Simulation summary

r2SCAN + SOC run on BiMgIrO6 (P-31c) finished: orbital moments (spins along c, Bi) = 0.003 μB, orbital moments (spins along [1 −1 0], Bi) = 0.002 μB
MS-PBEl run on In3RhGa2 (No. 71) finished: volume = 20.0 Å³ per atom
r2SCAN+rVV10 run on NaGaSe2(110) surface (No. 140) finished: surface energy = 0.31 J/m²
r²SCAN run on Na2CaHfS4 (No. 10) finished: quadrupole coupling size (Hf) = 1463 MHz, highest NQR line (Hf) = 311 MHz
PBE0 run on alpha-quartz GeO2, V_Ge center (remark: v_Ge(-4) may not be converged; v_Ge can rearrange into a lower defect) finished: transition level above valence band (-2/-4) = 4.99 eV
r2SCAN+rVV10 run on La4PtSe2S (No. 10) finished: wavelength (dip in reflectance) = 550 nm, reflectance (dip in reflectance) = 14 %
r²SCAN run on Y3Mg3ZnAl2 (No. 189) finished: reflectance (450 nm) = 56 %, reflectance (550 nm) = 67 %, reflectance (633 nm) = 64 %, reflectance (650 nm) = 63 %
r²SCAN run on LaPd7As2 (No. 139) finished: mean Bader charge (La) = 1.50 e, mean Bader charge (Pd) = -0.25 e, mean Bader charge (As) = 0.11 e
r2SCAN+rVV10 with HSE06 band edges run on Sr2Ge2Se5 (No. 14), V_Se center, 4e (0.1, 0.09, 0.94) (remark: further charges may be stable) finished: transition level above valence band (+2/+1) = 0.31 eV, transition level below conduction band (+2/+1) = 1.84 eV, transition level above valence band (+1/0) = 0.50 eV, transition level below conduction band (+1/0) = 1.65 eV, transition level above valence band (0/-2) = 1.83 eV, transition level below conduction band (0/-2) = 0.32 eV
r²SCAN run on TiMo3(114) surface (No. 71) finished: surface energy = 3.05 J/m²
r2SCAN+U run on BiCoO(PO4) (P21/c) finished: electrons per atom (filled shells, P 3p) = 1.0, band centre from the valence band top (filled shells, P 3p) = -5.78 eV, electrons per atom (filled shells, O 2p) = 5.1, band centre from the valence band top (filled shells, O 2p) = -3.40 eV
r²SCAN run on ScNiSb2 (P4/nmm) finished: unscreened plasma energy of free electrons = 4.43 eV, least unscreened plasma energy over polarisations = 2.92 eV, lowest plasmon = 16.12 eV, plasmonic quality −ε1/ε2 at 633 nm = 0.23, sunlight absorbed by an opaque piece = 37 %, daylight through a 10 nm film = 25 %
HSE06 + SOC run on TlHg5Cl11 (No. 12), positive charge carriers (holes) finished: Seebeck coefficient at 300 K (doping 1e+18 per cm³) = 639 μV/K
r2SCAN+U shifted to the HSE06 gap run on CoCO3 (No. 62) finished: refractive index at 589 nm (along a) = 1.72, refractive index at 589 nm (along b) = 1.88, refractive index at 589 nm (along c) = 1.85 [measured: CoCO3 (R-3c): refractive index 1.855 (at 589 nm, in the basal plane); CoCO3 (calcite type, R-3c): refractive index 1.6 (at 589 nm, along c)]
r2SCAN+rVV10 run on RaSrS2 (No. 166) finished: electron mass (in the ab plane) = 0.44 m_e, electron mass (along c) = 0.45 m_e
r²SCAN run on Co3Pt (No. 12) finished: states at the Fermi level per eV per atom of its element (Co 3d) = 0.74, states at the Fermi level per eV per atom of its element (Pt 5d) = 0.32
r²SCAN run on Sc4Mg3Hf (No. 123) finished: absorption of a small sphere in water (400 to 700 nm) = 22 μm²/μm³, absorption of a small sphere in water (700 to 1350 nm) = 6.0 μm²/μm³
rMS-RPBEl run on HfMo2N3(10-10) surface (No. 182), 8.7 Å thick finished: density of states within about 0.2 eV of the Fermi level = 0.459 states/eV per atom
r2SCAN+rVV10 run on Ta2CSeS (No. 156) finished: mean interband ε2 from 800 to 2500 nm = 24
LDA (VWN) run on LuCo4Ga (F-43m) finished: density of states within about 0.2 eV of the Fermi level = 1.493 states/eV per atom, spin polarisation near the Fermi level = -57.77 %, largest spin moment on one atom = 1.139 μB
r2SCAN + SOC run on SmCdGa (No. 189) (remark: The undoped crystal's own electrons and holes change the coefficient by 10 μV/K or more up to 10²⁰ per cm³ at 300 K, up to 10²¹ at 600 K and up to 10²¹ at 900 K, and the second set's often at heavier doping and lower temperature too. Those values, of which some even have their sign reversed, hang on the overlap, and on giving electrons and holes the same relaxation time. r2SCAN can close a real gap. In the DFT code and without spin-orbit coupling, HSE06 gives these bands no gap) finished: undoped Seebeck coefficient (300 K) = -17 μV/K, undoped Seebeck coefficient (600 K) = -26 μV/K, undoped Seebeck coefficient (900 K) = -23 μV/K
r2SCAN+rVV10 run on CsScP2S7 (No. 5) finished: elastic constant (C11) = 68.6 GPa, elastic constant (C12) = 13.5 GPa, elastic constant (C13) = 10.0 GPa, elastic constant (C22) = 42.4 GPa, elastic constant (C23) = 7.0 GPa, elastic constant (C33) = 23.5 GPa
r²SCAN run on Ag2InAlTe4 (P2221) finished: volume = 32.4 Å³ per atom
r²SCAN run on NiIr5Zn6 (No. 65) finished: colour CIELAB (L*) = 75, colour CIELAB (a*) = 3, colour CIELAB (b*) = 0.00, colour CIELAB (C*) = 3
r²SCAN run on Sc6Ni2Ru (No. 140) finished: bulk modulus = 91 GPa
r²SCAN run on Pd5Se2 (No. 15) finished: bulk modulus = 128 GPa
r²SCAN run on Ru5NiAl6 (No. 65) finished: formation energy = -0.75 eV per atom
r²SCAN run on TlSrVO4 (No. 19), T/K = 300 finished: median free path (heat carriers) = 9.4 nm, median speed (heat carriers) = 1.7 km/s, median lifetime (heat carriers) = 6.3 ps
r²SCAN run on BaRh6SiSb3 (No. 187) finished: unscreened plasma energy of free electrons = 3.24 eV, lowest plasmon = 16.45 eV, sunlight absorbed by an opaque piece = 46 %, daylight through a 10 nm film = 21 %, width of hyperbolic range = 0.00 eV, mean interband ε2 from 800 to 2500 nm = 28
G0W0+BSE run on C2I4O2Pt2 (No. 15) finished: energy of the lowest bright exciton = 2.688 eV
HSE run on monoclinic HfO2 (No. 14), (Sr_Hf + N_O) complex finished: net spin moment (charge +3) = 0 μB, net spin moment (charge +2) = 1 μB, net spin moment (charge -1) = 0 μB, net spin moment (charge -3) = 0 μB
GGA-PBEsol run on HfTa2Mn3(110) surface (No. 123), 8.6 Å thick finished: net magnetic moment = 0.40 μB per atom